Formula & Symmetry & Case & Method & Result & expt. \\
\hline
alpha-Y$_2$Si$_2$O$_7$ & P$\bar{1}$ & under uniaxial strain of -1% in the [001] direction & r²SCAN & lattice constant a 6.634 angstrom; cell parameter along the b axis 6.645 angstrom; length of lattice vector c 11.91 angstrom; volumetric mass density 4.391 g cm⁻³; average nearest-neighbour interatomic distance 1.732 angstrom; d$_{min}$(Y–first shell) 2.184 angstrom & Y2Si2O7 (P-1): a = 6.586, b = 6.629, c = 12.027 Å (X-ray powder diffraction, on the paper's own axes); unstrained Y2Si2O7 (α, P-1): density 4.18 g/cm³ (theoretical (X-ray) density) \\
ordered Zr$_{0.5}$Ti$_{1.5}$N & Imma & P = 8 GPa & r²SCAN & lattice constant a 6.124 angstrom; cell parameter along the b axis 6.907 angstrom; length of lattice vector c 7.253 angstrom; volumetric mass density 5.691 g cm⁻³; average nearest-neighbour interatomic distance 2.076 angstrom; d$_{min}$(Zr–first shell) 2.164 angstrom & - \\